First-principles data

Crystal & Symmetry & Case & Theory & Atomic volume [Å^3/atom] & measured \\
\hline
AuCu5 & Cmmm & - & DFT-r2SCAN & 13 & - \\
Mn3PdTi4 & P4/mmm & +0.8% uniaxial strain along [110] & DFT-PBEsol & 13 & - \\
AlF2NSeSi & P21/c & - & r2SCAN+rVV10 & 14 & - \\
O2Zr3 & R3m & - & DFT-r2SCAN & 15 & - \\
Cu6GaY12 & Im-3 & - & DFT-r2SCAN & 25 & - \\
As2CuO6 & P-1 & -1.6% uniaxial strain along [010] & HSE06+D3 & 14 & - \\
C6H4BrNO & P21 & at 8 GPa & HSE06+D3 & 9 & C6H4BrNO (P21) at ambient pressure: volume 11.84 Å³/atom (100 K, diffraction) \\
TaNb2Ru3 & Pmma & - & DFT-r2SCAN & 16 & - \\
AgLa2Sn & Fm-3m & - & DFT-r2SCAN & 30 & - \\
Ag2F8IrPd & P-1 & - & DFT-r2SCAN & 15 & - \\
Rh2Ru & Immm & - & MACE-MPA-0 (machine-learned potential) & 14 & - \\
Na2O7Tc3 & P-1 & - & DFT-r2SCAN & 12 & - \\
CsNaTiS3 & C2/c & - & r2SCAN+rVV10 & 26 & - \\
ZnSi(As1−xPx)2 (x = 0.625) & I-42d & statistically disordered mixed crystal & DFT-r2SCAN & 20 & - \\
BaV13O18 & P1 & - & r2SCAN+U & 11 & BaV13O18 (R-3): volume 10.09 Å³/atom (diffraction) \\
θ-Al2O3 & C2/m & no spin & r2SCAN+rVV10 & 9 & Al2O3 (C2/m): volume 9.37 Å³/atom (diffraction) \\